{"formula": "La2MgVO6", "sg": "R-3", "case": "(0001) surface, ending in Mg over LaO3 and, on the other side, ending in LaO3 over V", "xc": "r2SCAN+U", "average surface energy of the two slab faces [J/m^2]": 1.53, "energy of occupied surface states above the valence band maximum [eV]": 0.63, "azimuthally averaged mean surface stress (tensile > 0) [N/m]": -0.7}
{"formula": "Cu15Si4", "sg": "I-43d", "experiment": "density = 7.78 g/cm³ (cubic)", "xc": "r2SCAN", "G-modulus [GPa]": 62.2, "Young's modulus of elasticity [GPa]": 166, "negative ratio of transverse to axial strain": 0.33, "ρ [g/cm3]": 7.97, "bulk modulus (K) [GPa]": 164, "universal elastic anisotropy index": 0.27}
{"formula": "Mg3N2", "sg": "Ia-3", "case": "W substituting for Mg, 1 in 24", "xc": "SevenNet-l3i5 (machine-learned potential)", "substitutional energy [eV]": 2.1}
{"formula": "orthorhombic BeSiN2", "sg": "Pna21", "case": "P on Si's site, in the growth that favours it most", "xc": "r2SCAN with HSE06 band edges", "remark": "further charges may be stable", "defect formation energy of the +1 charge state for EF at the valence band edge [eV]": -2.91, "defect formation energy of the -1 charge state for EF at the valence band edge [eV]": 7.96, "defect formation energy of the -2 charge state for EF at the valence band edge [eV]": 14.39, "defect formation energy of the -3 charge state for EF at the valence band edge [eV]": 20.45}
{"formula": "Hf6NiGe2", "sg": "P-62m", "xc": "r2SCAN", "magnetization M [μB/atom]": 0.0}
{"formula": "Cu2 Li2 O6 Te1", "sg": "C2/m", "xc": "r2SCAN+U", "Cu 3d PDOS per atom integrated over occupied states": 9.2, "Cu 3d-band center vs. VBM (occupied states) [eV]": -3.25, "Te 5s PDOS per atom integrated over occupied states": 0.7, "Te 5s-band center vs. VBM (occupied states) [eV]": -9.68, "Te 5p PDOS per atom integrated over occupied states": 1.3, "Te 5p-band center vs. VBM (occupied states) [eV]": -5.71}
{"formula": "CaLaPtSi3", "sg": "Fmmm", "xc": "r2SCAN", "Si 3p PDOS per atom integrated over occupied states": 3.1, "band center ε_3p − EF of occupied Si states [eV]": -3.14}
{"formula": "C4 Co1 Li1 O4", "sg": "I-4m2", "xc": "r2SCAN", "V/N [Å³ per atom]": 13}
{"formula": "Ba1 Cd1 O5 Pu1", "sg": "C2/c", "xc": "HSE06", "calculated smallest direct gap [eV]": 2.55}
{"formula": "B1 Li2", "sg": "R-3m", "case": "lattice parameters set to Mg2B values", "xc": "r2SCAN", "ρ(300 K) [μΩ·cm]": 13}
{"formula": "Ga1 In2 Ti9", "sg": "P4/mmm", "xc": "r2SCAN", "ħω_p (intraband, unscreened) [eV]": 2.89, "smallest eigenvalue of the unscreened plasma frequency tensor [eV]": 2.69, "lowest volume plasmon energy Ep [eV]": 14.92, "−ε1/ε2 at 633 nm": 0.25, "absorptance averaged over the solar spectrum in the opaque limit [%]": 44, "luminous transmittance T_lum for a 10 nm thin film [%]": 24}
{"formula": "Cu1 K1 Se1", "sg": "P63/mmc", "xc": "HSE06", "calculated band-gap energy [eV]": 1.4}
{"formula": "(010)-oriented Cr3 Fe1 O12 Tb4 surface", "sg": "P21/c", "xc": "r2SCAN+rVV10", "γ_surf [J/m^2]": 2.0}
{"formula": "1T-HfTe2", "sg": "P-3m1", "case": "at 600 K", "xc": "r2SCAN+rVV10", "median speed of heat-carrying phonons along the lowest-κ direction [km/s]": 0.98, "τ_median of heat carriers along the axis of smallest κ [ps]": 43}
{"formula": "C6H7N3O2", "sg": "P21/c", "xc": "r2SCAN+rVV10", "H–N nearest-neighbor distance [Å]": 1.01, "C–H nearest-neighbor distance [Å]": 1.08, "O–N nearest-neighbor distance [Å]": 1.24, "C–N nearest-neighbor distance [Å]": 1.35}
{"formula": "Ba1 Np1 O3", "sg": "Pm-3m", "xc": "r2SCAN", "ρ [g/cm3]": 8.05}
{"formula": "TbCrO3 (terbium orthochromite)", "sg": "Pnma", "experiment": "band gap = 3.27 eV (powder, UV-Vis diffuse reflectance)", "xc": "HSE06", "remark": "4f levels left out", "calculated band-gap energy [eV]": 4.4}
{"formula": "Hf3TcRu2", "sg": "P4/mmm", "xc": "r2SCAN", "ħω_p (intraband, unscreened) [eV]": 5.30, "smallest eigenvalue of the unscreened plasma frequency tensor [eV]": 4.96, "lowest volume plasmon energy Ep [eV]": 12.93, "absorptance averaged over the solar spectrum in the opaque limit [%]": 47, "luminous transmittance T_lum for a 10 nm thin film [%]": 21, "spectral width of the hyperbolic regime [eV]": 0.00}
{"formula": "Y2HfPt3Si4", "sg": "P-4m2", "xc": "r2SCAN", "λ at the reflectance dip [nm]": 650, "reflectivity at the dip wavelength [%]": 49}
{"formula": "hexagonal molybdenum diselenide (0001)/cubic potassium telluride (111)", "xc": "r2SCAN+rVV10 with HSE06 band edges", "valence band offset of the film with respect to the substrate [eV]": -0.60, "conduction band offset of the film with respect to the substrate [eV]": -1.98}
{"formula": "ZnGeO3 (zinc metagermanate)", "sg": "R32", "xc": "PBEsol", "V/N [Å³ per atom]": 10}
{"formula": "V2Rh3Ir3", "sg": "Amm2", "xc": "r2SCAN", "V 3d PDOS at EF (states/eV/V atom)": 0.35, "Rh 4d PDOS at EF (states/eV/Rh atom)": 0.46, "Ir 5d PDOS at EF (states/eV/Ir atom)": 0.36}
{"formula": "Cr(BF4)Cl", "sg": "C2/m", "xc": "HSE06", "calculated band-gap energy [eV]": 4.4}
{"formula": "rock-salt lithium chloride", "sg": "Fm-3m", "xc": "r2SCAN0", "ESW width vs Li [V]": 4.22}